Within r²SCAN, AcIO$_4$ (space group P2$_1$/c) is found to have a 6d-projected electron count per Ac site in the occupied bands of 1.0, a DOS-weighted average of E − E$_{VBM}$ over occupied Ac 6d states of -3.18 eV, a 5f-projected electron count per Ac site in the occupied bands of 0.4, a DOS-weighted average of E − E$_{VBM}$ over occupied Ac 5f states of -2.78 eV, a 5p-projected electron count per I site in the occupied bands of 2.2 and a DOS-weighted average of E − E$_{VBM}$ over occupied I 5p states of -5.67 eV.
Holes in Ba2Ag2SbP (space group P-6m2) was studied in HSE06 + SOC, where its Seebeck coefficient α for a doping density of 1e+18/cm³ at 600 K equals 254 μV K⁻¹, its Seebeck coefficient α for a doping density of 1e+19/cm³ at 600 K equals 206 μV K⁻¹ and its Seebeck coefficient α for a doping density of 1e+20/cm³ at 600 K equals 95 μV K⁻¹.
Ag2MoO4 (space group Fd-3m) was studied in DFT-LDA (remark: without LO-TO splitting), where its maximum zone-center phonon frequency (no LO-TO splitting) equals 842 cm-1. When it is measured, the highest zone-centre phonon is 872 cm⁻¹ (powder, 295 K, micro-Raman).
LaPrCu$_2$O$_2$S$_2$ (space group P4mm) was studied in r²SCAN, where its E$_f$ equals -2.21 eV per atom.
Within r²SCAN, CeW$_2$Si$_2$C (space group P4/mmm) is found to have a V/N of 15.9 Å^3/atom.
F on the N site in wurtzite GaN was studied in HSE (remark: shallow levels aren't counted), where its most positive stable charge state equals 2 e and its lowest stable charge state equals 0 e.
barium calcium rhodium germanide (BaCaRh$_6$Ge$_4$) (space group P6/mmm) was studied in HSE (remark: doubtful: the cell and its end members may not have kept one structure), where its energy relative to the composition-weighted average of BaRh$_3$Ge$_2$ and CaRh$_3$Ge$_2$ in their P6/mmm forms equals 11.55 meV per atom.
BaZnO2 (space group Cmcm) was studied in r²SCAN, where its high-frequency relative permittivity equals 4.13, its ionic dielectric constant equals 13.0, its index of refraction (n) equals 2.03, its refractive index anisotropy (Δn) equals 0.086, its below-gap reflectance equals 0.116 and its electronic polarizability equals 7.55 Å³ per formula unit.
Within r2SCAN with HSE06 band edges, Cl on S's site in BaPd2S4 (space group P21/m) (site 2e at 0.8 0.25 0.51) is found to have a ZPL (e⁻ capture at q = +1) of 1.04 eV, a relaxation energy for electron capture in charge state +1 of 0.45 eV, an average phonon energy for electron capture in charge state +1 of 21 meV, a lower bound on the electron–phonon coupling strength (Huang–Rhys S) for electron capture at defect charge +1 of 21.8, a classical CC-diagram barrier to nonradiative electron trapping by a defect of charge +1 of 0.19 eV and a peak photon energy emitted if electron capture by the +1 charge state is radiative of 0.59 eV.
Within r²SCAN, ilmenite-type ZnSnO$_3$ (space group R-3) (+2.25% shear, axes [11-20] and [0001]) is found to have a computed min. direct gap of 2.215 eV. As measured, unstrained ZnSnO3 (R-3) has an optical gap of 3.7 eV (at an unstated temperature, by optical absorption).
Within r2SCAN+rVV10 with HSE06 band edges, Te on Ge's site in Ga2GeTe (space group I-42d) (in the growth that favours it most) (remark: further charges may be stable) is found to have a formation energy E$_f$ of the defect with charge +2 for a Fermi level at the top of the valence band of 0.19 eV, a formation energy E$_f$ of the defect with charge +1 for a Fermi level at the top of the valence band of 1.31 eV and a formation energy E$_f$ of the defect with charge 0 for a Fermi level at the top of the valence band of 2.44 eV.
Within GGA-PBEsol, foordite SnNb$_2$O$_6$ is found to have a V/N of 12.9 Å^3/atom. When SnNb2O6 (C2/c) is measured, the volume is 12.87 Å³/atom (diffraction).
Y$_3$PdIn$_5$ intermetallic (space group P-62m) (-0.75% uniaxial strain parallel to [1-100]) was studied in optPBE-vdW, where its computed energy band gap equals 0.00 eV.
zirconium titanium indium boride (ZrTi$_2$InB) (space group P4/mmm) was studied in HSE, where its wavenumber of the lowest-lying optical phonon at the Brillouin zone centre (negative if imaginary) equals 118.7 cm-1.
gallium telluride (Ga$_2$Te$_5$) (space group I4/m) (+1% uniaxial strain parallel to [100]) was studied in evGW0@r2SCAN, where its computed energy band gap equals 1.83 eV. Measurements on Ga2Te5 (I4/m) find a smallest direct gap of 1.36 eV (film, optical absorption corrected for scattering).
Within r²SCAN, indium niobium tungsten nitride (InNbWN$_4$) (space group R3) is found to have a computed minimum direct band gap of 1.38 eV.